First-principles data

According to HSE06 + SOC, the ZnxCd1−xSe (x = 0.3125)/MgSe heterojunction, coherently strained to (001)-oriented InP has a ΔEc (MgSe relative to Zn0.3125Cd0.6875Se) of 1.07 eV, a ΔEv (Zn0.3125Cd0.6875Se relative to MgSe) of 0.901 eV, a calculated band gap of Zn0.3125Cd0.6875Se of 1.56 eV and a calculated band gap of MgSe of 3.52 eV.
At the DFT-r2SCAN level, cubic antiperovskite Ca3AuN shows a cell parameter a of 4.804 angstrom, a ρ of 4.961 g/cc and an average distance from each atom to its closest neighbor of 2.601 angstrom. As measured, it has a = 4.822 Å (diffraction).
At the r2SCAN+rVV10 and r2SCAN level, C2H6N4NaO4P in #15 shows a wavenumber of the most intense infrared band of 1449 1/cm, an IR intensity of the most intense mode of 995 km/mol, an IR intensity summed over all modes of 10610 km/mol and a highest LO frequency of the IR-active modes of 3562 1/cm.
At the DFT-r2SCAN level, Mg3RuGa2 in Immm shows a Vzz(Ru) of 0.60 ×10²¹ V/m², an electric field gradient asymmetry η at the ruthenium nucleus of 0.43, a Ru NQCC (absolute value) of 6.71 MHz, a max. NQR freq. (Ru) of 1.95 MHz, a Vzz(Ga) of -6.57 ×10²¹ V/m² and an electric field gradient asymmetry η at the gallium nucleus of 0.38.
According to r2SCAN+rVV10, TaPdTe5 in #63 has a Pd–Te nearest-neighbor distance of 2.69 angstrom and a Ta–Te nearest-neighbor distance of 2.83 angstrom.
At the r2SCAN shifted to the HSE06 gap level, Li2Hg(HF2)F4 in #12 shows a calculated offset of the absorption onset above the band gap of 0.04 eV, an energy at which direct absorption first reaches 10 per micrometre of 2.31 eV, a direct contribution to the absorption coefficient at 589 nm of 0.00 per μm and an ideal solar conversion efficiency of a 0.5 micron thick PV cell without phonon-assisted absorption of 8.9 %.
According to r2SCAN+rVV10, C13H18O2 in #2 has an avg. Bader vol. (C) of 8.2 Å^3, an avg. Bader vol. (H) of 6.6 Å^3 and an avg. Bader vol. (O) of 15.7 Å^3.
At the r2SCAN + SOC level, conduction electrons in tantalum oxyphosphate (TaO(PO4)) in #62 shows a thermopower S with 1e+18 carriers/cm³ at 900 K of -732 μV K⁻¹, a thermopower S with 1e+19 carriers/cm³ at 900 K of -534 μV K⁻¹, a thermopower S with 1e+20 carriers/cm³ at 900 K of -334 μV K⁻¹ and a thermopower S with 1e+21 carriers/cm³ at 900 K of -128 μV K⁻¹.
At the r2SCAN+rVV10 level, Fr2NaBi in P63/mmc shows an electron band mass of 0.10 m₀.
According to DFT-r2SCAN, Sr2YbPaO6 in R-3m has a spontaneous magnetization of 0.072 T.
According to r2SCAN+rVV10, a-Si0.61Al0.27B0.12O1.451N0.236 (remark: a learned potential made the glass) has a cv (harmonic, 100 K) of 0.254 J g⁻¹ K⁻¹, a cv (harmonic, 150 K) of 0.411 J g⁻¹ K⁻¹, a cv (harmonic, 200 K) of 0.546 J g⁻¹ K⁻¹, a cv (harmonic, 250 K) of 0.660 J g⁻¹ K⁻¹, a cv (harmonic, 300 K) of 0.756 J g⁻¹ K⁻¹ and a cv (harmonic, 400 K) of 0.902 J g⁻¹ K⁻¹.
At the DFT-HSE06 level, O-site C (CO) in rock-salt strontium oxide (remark: further charges may be stable) shows a (0/4+) transition level above the valence band of 2.08 eV, a (0/4+) transition level below the conduction band of 2.72 eV, a (-/0) acceptor level above the valence band of 3.37 eV, a (-/0) acceptor level below the conduction band of 1.42 eV, a (2-/-) double acceptor level above the valence band of 4.33 eV and a (2-/-) double acceptor level below the conduction band of 0.47 eV.
At the r2SCAN with HSE06 band edges level, a Sr vacancy (VSr) in SrCuTeF in #129 (in the growth that favours it most) (remark: further charges may be stable) shows an E_f(q = -2, EF = E_VBM) of 1.87 eV.
According to HSE06 + SOC, conduction electrons in In3AlN4 in #8 has a maximum PF/τ at 300 K of 1.5 ×10¹⁰ W/(m K² s), a maximum PF/τ at 600 K of 4.1 ×10¹⁰ W/(m K² s) and a maximum PF/τ at 900 K of 7.5 ×10¹⁰ W/(m K² s).
At the DFT-r2SCAN level, Cu3Ag in #51 shows an enthalpy of formation of 0.1 eV/atom.
According to DFT-r2SCAN, Mg4Sn3GeAs8 in #1 has an average volume per atom of 27 Å³/atom.
At the r2SCAN+U level, MnOF in #12 shows a constant-volume specific heat capacity at 298 K of 0.651 J g⁻¹ K⁻¹.
At the DFT-r2SCAN level, a neutral Ba vacancy in BaBiO(BO3) in Pnma (Ba-rich) shows a change in net magnetic moment of 0.0 μB.
At the r2SCAN with HSE06 band edges level, N-site O (ON) in lithium cyanamide (Li2CN2) in #139 (in the growth that favours it most) shows an E_f(q = +1, EF = E_VBM) of -0.21 eV, an E_f(q = 0, EF = E_VBM) of 2.67 eV and an E_f(q = -1, EF = E_VBM) of 6.25 eV.
According to r2SCAN shifted to the HSE06 gap, Pb8Zr5Ti3O24 in #6 has a n(589 nm) at 40° from c of 2.40, an index of refraction along b at a wavelength of 589 nm of 2.43 and an index of refraction at 589 nm along a principal axis tilted 41° from a of 2.46.
According to DFT-r2SCAN, Ho2Au2Sn in #136 has a density of states at the Fermi level with spin-orbit coupling of 0.30 per eV per atom.
According to DFT-r2SCAN, RbTaTeO6 in #74 has a r2SCAN high-frequency relative permittivity of 3.74.
According to r2SCAN+rVV10, NaB(OH)4 in P21/c has a modulus of rigidity of 11.6 GPa, a modulus of elasticity in tension of 31.1 GPa, a Poisson's ratio of 0.34, a ρ of 2.02 g/cc, a bulk modulus of elasticity of 32.0 GPa and an A^U of 3.4. Measurements on NaB(OH)4 (triclinic, P-1) find a density of 1.91 g/cm³.
At the vdW-DF3-opt1 level, Y2ScInN4 in P4/mmm (+1.5% biaxial strain in the (001) plane) shows a lowest optical-branch frequency at the BZ center (negative for an imaginary mode) of -203.1 1/cm.
According to DFT-r2SCAN, RbScSe2 in R-3m has an enthalpy of formation of -1.9 eV/atom.
At the DFT-r2SCAN level, TiAgAu2 in P4/mmm shows a free-carrier plasma energy without interband screening of 5.66 eV, a lowest principal unscreened plasma frequency of 5.21 eV, a ħω of the lowest plasmon of 10.29 eV, a quasi-static Q_LSPR (−ε1/ε2) at 633 nm of 0.53, a solar energy absorption of an opaque layer of 36 % and a T_vis of a 10 nm film of 33 %.
At the DFT-r2SCAN level, SrMgSn in #62 shows a Mg NQCC (absolute value) of 2.45 MHz, a max. NQR freq. (Mg) of 0.731 MHz, a Vzz(Sn) of 7.52 ×10²¹ V/m² and an electric field gradient asymmetry η at the tin nucleus of 0.47.
According to DFT-HSE06, NiV2Se5 in Cmcm has a maximum magnitude of the atomic-sphere moment μ(V) of 1.40 μB, a maximum magnitude of the atomic-sphere moment μ(Ni) of 0.74 μB and a maximum magnitude of the atomic-sphere moment μ(Se) of 0.16 μB.
At the HSE06 + SOC level, conduction electrons in Ba(AsF6)F in #2 shows a maximum PF/τ at 300 K of 3.8 ×10¹⁰ W/(m K² s), a maximum PF/τ at 600 K of 9.9 ×10¹⁰ W/(m K² s) and a maximum PF/τ at 900 K of 15 ×10¹⁰ W/(m K² s).
According to DFT-r2SCAN, Ti2Pd2InGa in #187 has a n(In 5p) per atom summed over filled states of 2.5, an In 5p-band center vs. EF (occupied states) of -3.00 eV, a n(Ga 4s) per atom summed over filled states of 1.2, a Ga 4s-band center vs. EF (occupied states) of -6.95 eV, a n(Ga 4p) per atom summed over filled states of 2.5 and a Ga 4p-band center vs. EF (occupied states) of -3.08 eV.
According to DFT-r2SCAN, the (0001) surface of NbFeB in P-62m (ending in Fe3B2 over Nb3B) has a work function of 4.2 eV.
At the DFT-HSE06 level, Bi3SbTe6 in #11 shows a magnetic moment of 0.0 μ_B/atom.